DFT results

DFT (r2SCAN) predicts that LuB [Fm-3m] has a magnetic moment per atom of 0.00 μB/atom. rev-vdW-DF2 gives antimony trifluoride [Ama2] a magnetic moment per atom of 0.00 μB/atom. DFT (r2SCAN) predicts that Ba2YGaTe5 [Ima2] has a magnetic moment per atom of 0.00 μB/atom. DFT (r2SCAN) gives VWN2 [Pbcm] a magnetic moment per atom of 0.00 μB/atom. In the lab, CrTe2 (P-3m1) shows a saturation moment per atom of 0.7 μB (magnetisation). DFT (r2SCAN) gives chromium ditelluride [Fd-3m] a magnetic moment per atom of 0.90 μB/atom. r2SCAN+D4 predicts that As2F4 [Pnnm] has a magnetic moment per atom of 0.00 μB/atom. DFT (r2SCAN) predicts that Pd5Ag2CdSn2 [R-3m] has a magnetic moment per atom of 0.00 μB/atom. DFT (r2SCAN) gives LiCa4(BO3)3 [Cc] a magnetic moment per atom of 0.00 μB/atom. r2SCAN+U gives LaBiFe2O6 [Imm2] a magnetic moment per atom of 0.00 μB/atom. DFT (r2SCAN) predicts that A15 Ta3Si [Pm-3n] has a magnetic moment per atom of 0.00 μB/atom. r2SCAN+rVV10 predicts that KSrCeSbO6 [F-43m] has a magnetic moment per atom of 0.00 μB/atom. r2SCAN+rVV10 predicts that Ba2Zn2Sb3 [I4/mmm] has a magnetic moment per atom of 0.00 μB/atom. DFT (r2SCAN) predicts that Ca3Pt [Pnma] has a magnetic moment per atom of 0.00 μB/atom. DFT (PBEsol) predicts that PbZr3Se4 [P-6m2] has a magnetic moment per atom of 0.00 μB/atom. DFT (r2SCAN) gives Ba5SrPtHg2 [I4mm] a magnetic moment per atom of 0.00 μB/atom. DFT (r2SCAN) gives Y2Ni2Sn [Immm] a magnetic moment per atom of 0.00 μB/atom. r2SCAN+U predicts that CrV2O4(O2) [Pc] has a magnetic moment per atom of 0.00 μB/atom. DFT (r2SCAN) gives KAcZr2O6 [Cm] a magnetic moment per atom of 0.00 μB/atom. r2SCAN+U gives PbMnO3 [R-3] a magnetic moment per atom of 0.00 μB/atom. DFT (r2SCAN) predicts that YGaGeO5 [Pbam] has a magnetic moment per atom of 0.00 μB/atom. r2SCANh predicts that ordered ZnSiAs0.5P1.5 [Pc] has a magnetic moment per atom of 0.00 μB/atom. r2SCAN+D4 gives bismuth sulfide [P-3m1] a magnetic moment per atom of 0.00 μB/atom. hybrid DFT (HSE06) gives NaMgSb [P4/nmm] a magnetic moment per atom of 0.00 μB/atom. DFT (r2SCAN) gives Cs2Li2Ge [P-3m1] a magnetic moment per atom of 0.00 μB/atom. DFT (r2SCAN) gives Ra3MoO6 [R-3] a magnetic moment per atom of 0.00 μB/atom. B3LYP gives KNbN2 [I-42d] a magnetic moment per atom of 0.00 μB/atom. r2SCAN+rVV10 gives Ca2CdP2 [Cmc2_1] a magnetic moment per atom of 0.00 μB/atom. hybrid DFT (HSE06) predicts that LuAc2ScO6 [C2/m] has a magnetic moment per atom of 0.00 μB/atom. DFT (PBE) predicts that 2H-LiNbS2 has a magnetic moment per atom of 0.00 μB/atom. DFT (PBE) gives EuRu2Si2 [I4/mmm] a magnetic moment per atom of 1.38 μB/atom. hybrid DFT (HSE06) gives RbCu2As [I4_1/amd] a magnetic moment per atom of 0.00 μB/atom. r2SCAN+rVV10 predicts that NaMnCrO4 [P21/m] has a magnetic moment per atom of 0.00 μB/atom.